First-principles data

S2Sn in Fd-3m; r2SCAN; lattice thermal conductivity along a at 300 K by the Boltzmann equation in r2SCAN 6.50 W/(m K); lattice thermal conductivity along b at 300 K by the Boltzmann equation in r2SCAN 6.50 W/(m K); lattice thermal conductivity along c at 300 K by the Boltzmann equation in r2SCAN 6.50 W/(m K); free path beyond which half of the heat is carried at 300 K by the Boltzmann equation in r2SCAN 107.3 nm; mean lattice thermal conductivity with one isotope of each element at 300 K by the Boltzmann equation in r2SCAN 6.64 W/(m K); share of the heat-carrying phonons' scattering that is by four-phonon collisions at 300 K by the Boltzmann equation in r2SCAN 3.7 % [measured: S2Sn (P-3m1): thermal conductivity = 3.45 W/(m K) (nanostructure, 16 nm, in the basal plane, 295 K, microfabricated thermoelectric measurement platform)]
C2MgO4 in P2_1/c; r2SCAN; lattice thermal conductivity along a at 300 K by the Boltzmann equation in r2SCAN 10.97 W/(m K); lattice thermal conductivity along b at 300 K by the Boltzmann equation in r2SCAN 4.81 W/(m K); lattice thermal conductivity along c at 300 K by the Boltzmann equation in r2SCAN 6.23 W/(m K); free path beyond which half of the heat is carried at 300 K by the Boltzmann equation in r2SCAN 15.4 nm; mean lattice thermal conductivity with one isotope of each element at 300 K by the Boltzmann equation in r2SCAN 7.09 W/(m K); share of the heat-carrying phonons' scattering that is by four-phonon collisions at 300 K by the Boltzmann equation in r2SCAN 13.9 %